Sr$_{3}$SnNb$_{8}$O$_{24}$ in P-1; HSE06; theoretical band gap with SOC 3.16 eV
rock-salt gallium(III) nitride (100) surface, GaN-terminated, with GaN beneath; r²SCAN; outward relaxation of surface Ga atoms relative to the slab center -0.05 Å; outward relaxation of surface N atoms relative to the slab center 0.00 Å
cubic TaN(100)/tetragonal BiOI(001); r2SCAN+rVV10; minimum distance across the interface d$_{min}$ 3.10 Å
TlMgUCl$_{6}$ in P-31c; r2SCAN+U; magnitude of the U spin magnetic moment with spin-orbit coupling 2.61 Bohr magnetons; net spin moment μ$_{S}$ from a spin-orbit calculation 2.90 μB per formula unit
BaSnVF6 in P1; r2SCAN+U; hull distance 107 meV per atom; mass density 5.08 g/cc; formation energy with SOC -3.158 eV/atom
CdMn$_{2}$Br$_{6}$ in C2/m; r2SCAN+U+rVV10; minimum manganese–bromine bond distance d$_{min}$ 2.70 Å; minimum cadmium–bromine bond distance d$_{min}$ 2.77 Å
HfRu5Cu2 in Pbcm; r²SCAN; theoretical E$_{gap}$ 0.00 eV
BaAg$_{2}$CuV$_{2}$O$_{8}$ in P-1; r2SCAN and HSE06; total (electronic + ionic) dielectric constant 11.5
Ni(001) on Y2O3(110) (bixbyite structure); r2SCAN+rVV10 with HSE06 band edges; Φ$_{Bn}$ 2.26 eV
BaPtAs in P-6m2; PET-OMat-S (machine-learned potential) (remark: without LO-TO splitting); highest phonon wavenumber at q = 0 (without LO–TO splitting) 178 1/cm
Cd$_{2}$SPo (110) surface in I-42d, 8.9 Å film; HSE06; conduction band minimum below the vacuum level 3.92 eV
La$_{5}$Y$_{3}$S$_{8}$ in R-3m; r²SCAN; ħω_p (intraband, unscreened) 5.24 eV; lowest bulk plasmon energy 12.09 eV; plasmonic figure of merit −ε′/ε″ at 633 nm 1.8; solar absorptance of an opaque sample 32 %; T$_{lum}$ (film thickness 10 nm) 74 %; hyperbolic bandwidth 0.00 eV
CsMn2O4 in Pmmn; r2SCAN+U; minimum manganese–oxygen bond distance d$_{min}$ 1.91 Å; minimum cesium–oxygen bond distance d$_{min}$ 2.87 Å
K2CaZr(C2O4)4·8H2O in I-4; r2SCAN+rVV10; pressure coefficient of the band gap dE_g/dP 2.5 meV/GPa; theoretical dE_g/d ln V -0.08 eV; theoretical derivative of the smallest direct gap with respect to ln V -0.04 eV; bulk modulus B 31.1 GPa
Ca$_{2}$YGaTe$_{5}$ in Cmc2$_{1}$; r2SCAN+SOC; bandgap (r2SCAN, SOC included) 0.81 eV
BaSi$_{2}$O$_{2}$N$_{2}$ in Cmc2$_{1}$; r²SCAN; average volume per atom 13.3 A^3/atom [experimental value: BaSi2O2N2 (Pbcn): volume = 13.27 Å³/atom (diffraction)]
Ba6Pt2AuN in R3, No. 146; r²SCAN; C$_{11}$ 43.1 GPa; C$_{12}$ 23.6 GPa; C$_{13}$ 21.2 GPa; C$_{33}$ 47.0 GPa; C$_{44}$ 11.5 GPa; C$_{14}$ -1.0 GPa
fct CoPt; r²SCAN; fractional change in magnetic moment per fractional change in volume 0.32; bulk modulus B 228 GPa
MgVRh$_{2}$ in Fm-3m; r²SCAN; CIELAB lightness 79; CIELAB a* (+ red, − green) 1; CIE 1976 b* coordinate 0.00; CIELAB chroma C* 1
Sr$_{2}$ScNbO$_{6}$ in I4/m; evGW0@r2SCAN; theoretical minimum direct energy gap 5.097 eV
CaAl$_{2}$Ge$_{2}$ in P-3m1; r²SCAN; average volume per atom 21.5 A^3/atom [experimental value: volume = 21.68 Å³/atom (293 K, diffraction)]
MnInCrS$_{4}$ in Imma, at 300 K; r²SCAN; wavenumber below which vibrational modes carry 50% of the heat current 41 1/cm; wavenumber below which vibrational modes carry 90% of the heat current 127 1/cm
Zr$_{8}$In$_{2}$C$_{3}$N$_{3}$ in P-3m1; r²SCAN; ΔH$_{f}$ -1.26 eV/atom
In$_{4}$Al$_{2}$Sb$_{3}$As$_{3}$ in P-4m2, +1.2% biaxial strain in the (001) plane; PET-OMat-S (machine-learned potential); average volume per atom 31.1 A^3/atom
TaPt in P4/mmm; r²SCAN; optical reflectivity R at 450 nm 55 %; optical reflectivity R at 550 nm 59 %; optical reflectivity R at 633 nm 61 %; optical reflectivity R at 650 nm 62 %
Ni$_{12}$IrGe$_{3}$ in P4/mmm; r2SCAN+SOC; total spin magnetisation (μ₀M_spin) 0.31 T
a-O$_{62.5}$Al$_{25}$Hf$_{12.5}$, phosphorus atom occupying an oxygen site (P$_{O}$), mean over sites, Fermi level at the valence band's top, against black P and O2 molecules; r²SCAN (remark: the same calculation in HSE06 failed its lab check; a learned potential made the glass); E$_{form}$ for charge state +1 4.69 eV; E$_{form}$ for charge state 0 7.18 eV; E$_{form}$ for charge state -1 9.39 eV
Y$_{4}$RhAg in F-43m; r²SCAN (remark: metallic, and in good metals electrons carry most of the heat); Pugh's ductility index (B/G) 2.50; longitudinal sound velocity 3.93 km s⁻¹; speed of sound (transverse waves) 2.01 km s⁻¹; average sound speed v$_{avg}$ 2.25 km s⁻¹; Θ$_{D}$ 227 K; κ$_{L}$,min 0.51 W/m-K
Fe2MnAl in I4mm, neutral Fe vacancy, Fe-rich; r²SCAN; unrelaxed defect formation energy 1.64 eV
SrZnF$_{4}$ in Cmcm; HSE06+BSE; E$_{b}$^exc of the direct-exciton ground state 1.589 eV; lowest optically allowed excitonic transition energy 4.878 eV; refractive index at 589 nm including excitonic effects 1.491 [experimental value: SrZnF4 (I41/a): refractive index = 1.455 (at 589 nm)]
Ca$_{6}$SiGeO$_{2}$ in Imm2; HSE06; mass density 2.963 g/cc; nearest-neighbor distance averaged over all atoms 2.512 Å; a 6.655 Å; unit cell dimension b 9.414 Å; cell length c 6.677 Å; average distance between Si and its 12 nearest neighbours 3.334 Å
Mn$_{3}$FeGe$_{2}$ in Ibam; r²SCAN; mean E$_{vac}$ for a set of vacancies 1.21 eV